[DFT-PBEsol] zinc-blende GaN in F-43m: static dielectric constant = 11 [experiment: static permittivity = 9.3 (zincblende)]
[DFT-r2SCAN] L11 CoPt: theoretical Eg = 0.0 eV [experiment: CoPt (P4/mmm): band gap = 0 eV (metallic, no gap)]
[G0W0 from r²SCAN] La4PdO7 in C2/m: min. Eg^dir (G0W0, r2SCAN start) = 2.57 eV, lowest direct bandgap relative to the fundamental bandgap (one-shot GW from r2SCAN) = 0.46 eV
[DFT-r2SCAN] NaTl-type lithium aluminide, at 15 GPa: ħω_p (directional average) = 2.570 eV, bulk resistivity × MFP, directional mean = 38.62 10⁻¹⁶ Ω m²
[HSE06@PBE] ZnSiN2 (zinc silicon nitride) in R3m, -1.5% biaxial strain in the (0001) plane: theoretical direct band gap = 2.273 eV
[DFT-r2SCAN] Fe1 P1 Re1 in P-62m, no spin: G = 166 GPa, E = 424 GPa
[DFT-HSE06] I2 Nb4 O9 in C2/m: theoretical smallest valence-to-conduction band separation at the same k-point = 1.88 eV
[PBE0] LaF3 (lanthanum fluoride) in P63/mmc: theoretical Eg = 10.3 eV [experiment: LaF3 (P-3c1): band gap = 9.7 eV]
[r²SCAN+D4] Al1 Br2 Ga2 Se3 in P-3m1: ΔEf = -0.9 eV/atom
[PBE+D3] Al3P2Sb in I-4m2, +1.6% biaxial strain in the (001) plane: hole eff. mass (directional harmonic avg.) = 0.273 m₀, energy difference ΔE with respect to the unstrained lattice = 3.949 meV atom⁻¹, avg. in-plane stress (+ = tension) = 1.669 GPa
[DFT-PBE] Ca2Ir2Si in C2/c: crystallographic density Dx = 7.96 g cm⁻³, formation energy with respect to competing phases = -80 meV atom⁻¹, energy of cohesion = 5.33 eV/atom, density of states at the Fermi energy = 0.25 per eV per atom
[DFT-r2SCAN] Cu1 La1 P2 in I4/mmm: crystallographic density Dx = 5.80 g cm⁻³, formation energy with respect to competing phases = 40 meV atom⁻¹, energy of cohesion = 4.64 eV/atom, density of states at the Fermi energy = 0.23 per eV per atom
[r²SCAN+rVV10] Na1 Sb1 in P4/mmm: average volume per atom = 25 A^3/atom [experiment: Na1 Sb1 (P21/c): volume = 29.80 Å³/atom (diffraction)]
[DFT-PBEsol] delafossite silver indium oxide: polycrystalline shear modulus in the Voigt-Reuss-Hill approximation = 31.60 GPa, polycrystalline Young's modulus (Hill) = 87.42 GPa, second-order elastic constant C11 = 172.7 GPa, second-order elastic constant C12 = 73.91 GPa, second-order elastic constant C13 = 90.44 GPa
[DFT-r2SCAN] cubic zinc sulphide, -1.2% biaxial strain in the (001) plane: energy difference ΔE with respect to the unstrained lattice = 1.588 meV atom⁻¹, avg. in-plane stress (+ = tension) = -1.139 GPa
[rev-vdW-DF2] Cd1 P2 S6 Sn1 in R-3, two-dimensional structure, 3 layers: cleavage energy Ecl = 0.3 J/m^2